First-principles data

Experimentally, unstrained LiTaO3 (R3c) has a refractive index of 2.18. With HSE06+BSE, we obtain for ferroelectric lithium tantalate (under uniaxial strain of -1.5% in the [0001] direction) an Eb^exc of the direct-exciton ground state of 0.574 eV, a lowest dipole-allowed exciton energy of 4.525 eV and a refractive index at λ = 589 nm from the Bethe–Salpeter equation of 2.375.
Calculations on CsKPdC2 (P3m1) with r2SCAN yield a CBM effective mass of 0.53 mₑ.
Calculations on rhombohedral silver bismuth selenide (#166) with r2SCAN + spin-orbit coupling (remark: The undoped crystal's own electrons and holes change the coefficient by 10 μV/K or more up to 10¹⁸ per cm³ at 300 K, up to 10¹⁹ at 600 K and up to 10²⁰ at 900 K, and the second set's often at heavier doping and lower temperature too. Those values hang on the gap, and on giving electrons and holes the same relaxation time. r2SCAN usually makes a gap too narrow. HSE06 gives these bands a gap of 0.38 eV) yield a S (undoped, τ ∝ 1/DOS, 300 K) of -310 uV/K, a S (undoped, τ ∝ 1/DOS, 600 K) of -152 uV/K and a S (undoped, τ ∝ 1/DOS, 900 K) of -84 uV/K.
With r2SCAN-L, we obtain for YPdAu4 (#160) a volume per atom of 19.4 Å^3/atom.
With r2SCAN, we obtain for Sc2MnIr5B2 (#127) a dNN(Ir–B) of 2.18 Å, a dNN(Mn–Ir) of 2.63 Å and a dNN(Sc–B) of 2.64 Å.
Calculations on C8N2F4 (#19) with HSE06 yield a computed direct gap Eg^dir of 4.21 eV and a computed Eg^SOC of 4.21 eV.
Calculations on YZr4N4 (#87) with r2SCAN+rVV10 yield a volume per atom of 13.9 Å^3/atom.
Calculations on Cs2RbScF6 (#225) with r2SCAN yield a number of 2p electrons per fluorine atom in filled states of 5.7 and a centroid of the occupied F 2p PDOS (E_VBM = 0) of -0.70 eV.
With r2SCAN, we obtain for the (101) surface of ZnGeAsP (#24) a surface energy per unit area of 0.83 J m-2.
Calculations on the Cu(001)–Ca-ended orthorhombic perovskite-structured CaTiO3(010) interface with r2SCAN+rVV10 with HSE06 band edges yield an electron Schottky barrier of 0.720 eV.
Calculations on the (101) surface of MoBe12 (#139) (outermost layer half a plane of Be, subsurface MoBe4) with r2SCAN yield a work function of 4.69 eV.
Calculations on CaAsS3 (P21/c) with r2SCAN yield a volume per atom of 23.5 Å^3/atom.
Measurements on CuInSe2 (I-42d) find a longitudinal speed of sound of 3.77 km/s (diamond-like, literature experiment), a transverse speed of sound of 2.1 km/s (diamond-like, literature experiment), a mean speed of sound of 2.338 km/s and a Debye temperature of 221.9 K (chalcopyrite). Calculations on chalcopyrite copper indium diselenide with r2SCAN yield a bulk modulus divided by modulus of rigidity of 2.62, a longitudinal sound velocity of 4.04 km s⁻¹, a transverse speed of sound of 2.03 km s⁻¹, an average elastic wave velocity vm of 2.28 km s⁻¹, a T_Debye of 233 K and a κ_min of 0.53 W m-1 K-1.
Calculations on C12H7BrN2O2S (#2) with r2SCAN+rVV10 yield a conduction-band effective mass at 7° to the b direction of 3.8 mₑ and an effective electron mass in the a direction of 6.6 mₑ.
With r2SCAN+rVV10, we obtain for TlSr6Ag3Te14 (P63/mcm) (temperature: 300) a four-phonon scattering fraction for heat-carrying modes at 300 K from the Boltzmann transport equation with r2SCAN of 14.0 % and a Λ50 at 300 K (phonon BTE, r2SCAN) of 9.4 nm.
With r2SCAN, we obtain for Mg2Mn3AlS8 (#12) an average net Bader charge per Mg atom of 1.67 e, an average net Bader charge per Mn atom of 1.37 e, an average net Bader charge per Al atom of 2.37 e and an average net Bader charge per S atom of -1.23 e.